First-principles data

compound  space group  functional  result  measured
CsCrTeO6  P312, no. 149  r²SCAN shifted to the HSE06 gap  computed onset–gap separation (E_onset − E_gap) 0.07 eV; threshold energy for direct absorption of 10 per micrometer 3.64 eV; direct absorption coefficient at 589 nm 0.00 per μm; η_max of an ideal 0.5 μm thick solar cell (direct transitions only) 5.6 %  -
TiSn3O8  C222, no. 21  r2SCAN  transverse wave speed c_T in a polycrystalline solid 3.125 km s⁻¹; Debye temperature from elastic wave velocities 443.4 K  -
BaTiS3  Pna2_1, no. 33  G0W0 with spin-orbit coupling  computed electronic band gap 1.41 eV  BaTiS3 (hexagonal room-temperature phase, P63cm): band gap 0.3 eV (300 K, scanning tunnelling spectroscopy)
ScTaV2O6  R3  r²SCAN+U shifted to the HSE06 gap  index of refraction at 589 nm for light polarized perpendicular to the c-axis 2.61; refractive index at 589 nm for light polarized along c 2.53  -
CaZnIrO5  C2/c, no. 15  r2SCAN  density ρ 6.36 g/cm³  -
Y2AlGe2  P4/mbm  r2SCAN  mean atoms-in-molecules (AIM) charge on Y 1.52 e; mean atoms-in-molecules (AIM) charge on Al 0.48 e; mean atoms-in-molecules (AIM) charge on Ge -1.76 e  -
AuZn11In  C2/m, no. 12  r2SCAN  mean atoms-in-molecules (AIM) charge on Au -0.97 e; mean atoms-in-molecules (AIM) charge on Zn 0.06 e; mean atoms-in-molecules (AIM) charge on In 0.27 e  -
CdSnSe  P3m1, no. 156  LDA  mean density of states in a window of roughly ±0.4 eV centred on E_F 0.351 states/eV per atom  -